Calculated properties

compound, symmetry, system, method, remark, result, experimental value
half-Heusler TaRuSb, -, in the ZrRuSb lattice, PBEsol, -, lowest optical phonon at the zone centre (negative if imaginary) 139.4 cm⁻¹, -
AlB2-type NbB₂, P6/mmm, -1% (112̄0) biaxial strain, CHGNet 0.3.0 (machine-learned potential), -, lowest optical phonon at the zone centre (negative if imaginary) 154.1 cm⁻¹, -
tetragonal BeCuS₂, P4̄m2, -, PET-OMat-S (machine-learned potential), -, lowest optical phonon at the zone centre (negative if imaginary) 134.0 cm⁻¹, -
rhombohedral B₂PSb, R3m, +1% (0001) biaxial strain, PBEsol, -, lowest optical phonon at the zone centre (negative if imaginary) 147.0 cm⁻¹, -
tetragonal Al₂N, I4₁/amd, -, PBEsol, -, lowest optical phonon at the zone centre (negative if imaginary) 158.6 cm⁻¹, -
anatase TiO2, I41/amd, +1.5% biaxial strain in the (110) plane, PBEsol, -, lowest optical phonon at the zone centre (negative if imaginary) 132.4 cm⁻¹; mean lattice thermal conductivity at 300 K 8.479 W/(m K); lattice thermal conductivity across the c axis at 300 K 10.19 W/(m K); lattice thermal conductivity along the c axis at 300 K 5.056 W/(m K); mean lattice thermal conductivity at 300 K with a single isotope of each element 8.501 W/(m K), "TiO2 (I41/amd): thermal conductivity = 13.9 W/(m K) (film, 345 nm, in the basal plane, 295 K, beam-offset time-domain thermoreflectance), thermal conductivity = 4.3 W/(m K) (film, 345 nm, along c, 295 K, time-domain thermoreflectance); TiO2 (anatase, I41/amd): thermal conductivity = 5.7 W/(m K) (300 nm polycrystalline sputtered film, through-thickness, electrical conductivity below 3 S/m, pulsed light heating thermoreflectance)"
zinc-blende InP, F4̄3m, -0.75% uniaxial deformation along [001], PBEsol, -, lowest optical phonon at the zone centre (negative if imaginary) 295.3 cm⁻¹; mean lattice thermal conductivity at 300 K 62.91 W/(m K); lattice thermal conductivity across the c axis at 300 K 62.83 W/(m K); lattice thermal conductivity along the c axis at 300 K 63.09 W/(m K); mean lattice thermal conductivity at 300 K with a single isotope of each element 63.56 W/(m K), "unstrained InP (cubic, F-43m): thermal conductivity = 70 W/(m K); unstrained InP (zincblende, F-43m): thermal conductivity = 70 W/(m K) (298 K)"
sphalerite ZnSe, -, +2.4% (001) biaxial strain, PET-MAD-S 1.6 (machine-learned potential), -, lowest optical phonon at the zone centre (negative if imaginary) 200.1 cm⁻¹; mean lattice thermal conductivity at 300 K 18.54 W/(m K); lattice thermal conductivity across the c axis at 300 K 18.69 W/(m K); lattice thermal conductivity along the c axis at 300 K 18.24 W/(m K); mean lattice thermal conductivity at 300 K with a single isotope of each element 19.84 W/(m K), "unstrained ZnSe (F-43m): thermal conductivity = 0.19 W/(cm K), or 19 W/(m K) (298 K), thermal conductivity = 18 W/(m K) (polycrystal, CVD); unstrained ZnSe (cubic, F-43m): thermal conductivity = 18 W/(m K) (single crystal)"
YScN2, P3m1, -, PBEsol, -, lowest optical phonon at the zone centre (negative if imaginary) 225.1 cm⁻¹; mean electronic relative permittivity 7.171; long-wavelength refractive index (mean over directions) 2.678, -
trigonal GaBP₂, P3m1, -, PBE, -, lowest optical phonon at the zone centre (negative if imaginary) 116.3 cm⁻¹, -
tetragonal LaPd₂Ga₂, I4/mmm, -, PET-OMAD-S (machine-learned potential), doubtful: it relaxed to a cell whose proportions differ from the given one's by over 8%, lowest optical phonon at the zone centre (negative if imaginary) 86.61 cm⁻¹, -
ZrGa2-type TiAl₂, -, "+2% [010] uniaxial strain, lateral dimensions fixed", PBE, -, lowest optical phonon at the zone centre (negative if imaginary) 204.4 cm⁻¹, -
Al2SeS, R3m, -, LDA, -, lowest optical phonon at the zone centre (negative if imaginary) 75.16 cm⁻¹, -
trigonal HfWN, P3m1, -, r²SCAN, -, lowest optical phonon at the zone centre (negative if imaginary) 104.7 cm⁻¹, -
cubic KTaO₃, -, -3.6% (001) biaxial strain, PBEsol, -, lowest optical phonon at the zone centre (negative if imaginary) -200.4 cm⁻¹, -
α-YC₂, -, -, r²SCAN, -, lowest optical phonon at the zone centre (negative if imaginary) 328.1 cm⁻¹, -
trigonal HfZr₂N₃, P3̄m1, -, SevenNet-0 (machine-learned potential), -, lowest optical phonon at the zone centre (negative if imaginary) 96.30 cm⁻¹, -
ω-Ti, -, "(0001) biaxial strain, ε∥ = -1.5%, ε⊥ = 0", PET-OMat-S (machine-learned potential), -, lowest optical phonon at the zone centre (negative if imaginary) 78.06 cm⁻¹, -
rhombohedral ordered Sc₀.₅Ga₀.₅YN₂, R3̄m, -, PET-OMat-S (machine-learned potential), -, lowest optical phonon at the zone centre (negative if imaginary) 60.65 cm⁻¹, -
CsCl-type RuSi, -, -1.5% uniaxial deformation along [110], PBEsol, -, lowest optical phonon at the zone centre (negative if imaginary) 209.7 cm⁻¹, -
WSiC2, P-4m2, -, MACE-MPA-0 (machine-learned potential), -, lowest optical phonon at the zone centre (negative if imaginary) 194.8 cm⁻¹, -
AlBNP, P-6m2, on the lattice of AlBNAs, vdW-DF-C09, -, lowest optical phonon at the zone centre (negative if imaginary) 48.85 cm⁻¹, -
cubic HgGa₂, Fm3̄m, -, PBEsol, -, lowest optical phonon at the zone centre (negative if imaginary) 111.4 cm⁻¹, -
trigonal CuAl₂, P3̄m1, -, PET-OMat-S (machine-learned potential), -, lowest optical phonon at the zone centre (negative if imaginary) 102.2 cm⁻¹, -